First-principles data

According to DFT (r2SCAN), CuMg2V2O8 in P21/c (at 300 kelvin) has a lattice thermal conductivity (κ_l) along [100] of 6.2 W/m·K, a κ_lat (b axis) of 6.4 W/m·K and a c-axis lattice thermal conductivity of 5.8 W/m·K.
At the hybrid DFT (HSE06) level, a randomly substituted solid solution of AgxCu1−xGaO2 (x = 0.367) in R-3m shows a computed energy band gap of 2.21 eV.
At the DFT (PBEsol) level, Sr2HgGe in Fm-3m (remark: doubtful: two programs disagree under PBEsol) shows a refractive index at 193 nm of 0.756.
According to r2SCAN+rVV10, C14H19NO4 in P21 has a distance to the convex hull of 133 meV atom⁻¹, a cohesion energy of 4.75 eV per atom and a crystal density of 1.33 g cm⁻³.
At the DFT (r2SCAN) level, Cs4CaMg3F12 in R-3m shows an electron Fröhlich coupling constant of 4.00, a polaronic binding energy of a conduction electron of 161 meV, a polaron effective mass m*_p (electron) of 1.2 m0, a hole Fröhlich coupling constant of 27.7 and a mean longitudinal optical phonon energy of 38 meV.
At the DFT (r2SCAN) level, Nb2W3Mo3 in Immm shows a heat of formation of -0.07 eV per atom.
According to DFT (r2SCAN), Sr3Pd3Al8 in Immm has a first-neighbor distance r(Pd–Al) of 2.53 Å, a first-neighbor distance r(Sr–Pd) of 3.15 Å and a first-neighbor distance r(Sr–Al) of 3.28 Å.
At the r2SCAN+rVV10 and r2SCAN level, SbF4 in P21/c shows an electron Fröhlich coupling constant of 7.83, a hole Fröhlich coupling constant of 13.3 and a mean longitudinal optical phonon energy of 34 meV.
At the DFT (r2SCAN) level, Nb6WRh in I4/mmm shows a plasma energy ħω_p of 5.40 eV, an RMS Fermi velocity of 5.44 ×10⁵ m/s, a ρ_0λ product of 10.3 ×10⁻¹⁶ Ω m², a ħω_p,min of 4.30 eV, a maximum plasma frequency of 5.87 eV and a ρ_0λ along the best axis of 8.65 ×10⁻¹⁶ Ω m².
According to evGW0@r2SCAN, CsYIn2Br6 in R3 (in the CsLaIn2Br6 lattice) has a computed direct band gap of 5.738 eV.
According to r2SCAN+U, ZnVO3 in P-1 has a one-dimensional r.m.s. amplitude of vibration of zinc atoms at 0 K of 0.044 Å, a one-dimensional r.m.s. amplitude of vibration of vanadium atoms at 0 K of 0.038 Å and a one-dimensional r.m.s. amplitude of vibration of oxygen atoms at 0 K of 0.054 Å.
According to DFT (r2SCAN), MgZr3As in Pm-3m has an average volume per atom of 25.4 Å³ per atom.
According to r2SCAN with spin–orbit coupling, valence-band holes in SrSnGeO5 in C2/c has a thermopower S with 1e+18 carriers/cm³ at 900 K of 792 μV K⁻¹, a thermopower S with 1e+19 carriers/cm³ at 900 K of 594 μV K⁻¹, a thermopower S with 1e+20 carriers/cm³ at 900 K of 395 μV K⁻¹ and a thermopower S with 1e+21 carriers/cm³ at 900 K of 193 μV K⁻¹.
At the r2SCAN with HSE06 band edges level, interstitial H in orthorhombic-I HfO2 in Pbca (in the growth that favours it most) shows a formation energy for E_F in the middle of the band gap of 1.07 eV.
At the MACE-MPA-0 (machine-learned potential) level, Mg3ZnS2Te2 in C2 shows a polycrystalline shear wave velocity of 2.228 km/s and a Debye temperature from elastic constants of 246.6 K.
At the DFT (r2SCAN) level, PtAl4B in I41/amd shows a heat of formation of -0.48 eV per atom.
According to DFT (r2SCAN), Au6Zn2Ga in C2/m has a density of states at the Fermi level of 0.28 per eV per atom.
According to r2SCAN+rVV10, I4/mcm Fe2B(001) on R-3c TeO3(01-12) has a shortest nearest-neighbor distance across the interface of 1.34 Å and an interface dipole potential step ΔV of -2.41 eV.
According to DFT (PBEsol), Ba2TcO4 in I4/mmm (in the Sr2TcO4 lattice) has a power reflection coefficient at 589 nm of 6.279 %, a refractive index at 589 nm of 1.654, an optical extinction coefficient at a wavelength of 589 nm of 0.126, a refractive index at 193 nm of 2.506 and an optical extinction coefficient at a wavelength of 193 nm of 0.813.
According to r2SCAN+U, CaVSi2O6 in C2/c (at 600 kelvin) has a lattice contribution to the thermal conductivity of 4.3 W/m·K, an isotopically pure κ_ph of 4.3 W/m·K, a lattice contribution to the thermal conductivity with 100 nm grains of 3.6 W/m·K, a phononic thermal diffusivity of 1.3 mm²/s, a constant-volume heat capacity of 3.21 MJ/(m³ K) and a C_v-weighted anharmonic phonon linewidth as % of frequency of 2.7.
According to a dielectric-dependent hybrid with spin–orbit coupling, the KNbO3/BaTiO3 interface, coherently strained to (001)-oriented KNbO3 (remark: this method failed a lab check: barrier for electrons) has a band offset CBM(BaTiO3) − CBM(KNbO3) of 0.438 eV.
At the DFT (r2SCAN) level, magnesium bisulfate in P21/c shows a frequency of the strongest IR mode of 3283 cm-1, an intensity of the strongest IR band of 2753 km/mol, a total IR intensity of 10097 km/mol and a maximum polar-mode LO frequency ω_LO of 3358 cm-1.
According to DFT (r2SCAN), erbium disilicide in Cmcm has a resistivity–mean free path product along the worst axis of 33.1 ×10⁻¹⁶ Ω m².
According to an optimally tuned hybrid with spin-orbit coupling, monoclinic GaTe in C2/m has a computed energy band gap of 1.61 eV. Experimentally, it has a band gap of 1.66 eV (monoclinic layered, photoluminescence).
According to DFT (r2SCAN), the (0001) surface of Hf3Co8Cu in R3m has a specific surface energy of 2.30 J m-2.
According to r2SCAN with HSE06 band edges, a thulium-on-lanthanum antisite (Tm_{La}) in orthorhombic perovskite LaTmO3 (remark: further charges may be stable) has a photoluminescence linewidth at 300 K for recombination of a valence-band hole with the defect in charge state -2 of 0.52 eV.
At the DFT (r2SCAN) level, CaPt3Cu2 in P6/mmm shows an elastic stiffness C11 of 254 GPa, an elastic stiffness C12 of 112 GPa, an elastic stiffness C13 of 100 GPa, an elastic stiffness C33 of 275 GPa and an elastic stiffness C44 of 58.1 GPa.
At the r2SCAN and r2SCAN+rVV10 level, BaAu2GeSeS3 in P1 shows a max. EO coefficient r_ij of 6.58 pm/V, a largest EO figure of merit n³r of 101 pm/V and a maximum n³r/ε with ε along the applied field of 7.86 pm/V.
According to r2SCAN shifted to the HSE06 gap, SrNb2S4 in Pbcm has a real part of the refractive index for E ∥ a at 589 nm of 5.33, a b-axis refractive index at 589 nm of 3.27 and a real part of the refractive index for E ∥ c at 589 nm of 5.09.
At the r2SCAN with HSE06 band edges level, oxygen-site nitrogen (N_{O}) in monoclinic bismuth scandium oxide (8f site at (0.16, 0.46, 0.37)) shows an acceptor ionization energy (0/1-) of 1.39 eV and a (0/1-) charge transition level below the CBM of 2.50 eV.
At the DFT (r2SCAN) level, YPt4Ga2Al in R-3m shows a resistivity–mean free path product along the worst axis of 36.0 ×10⁻¹⁶ Ω m².
According to DFT (r2SCAN), MgPdAg2 in P4/mmm has a shear modulus of elasticity of 42.9 GPa, an E-modulus of 114 GPa, a Poisson's ratio of 0.32, a crystal density of 8.75 g cm⁻³, a bulk modulus of elasticity of 108 GPa and an A_U of 0.84.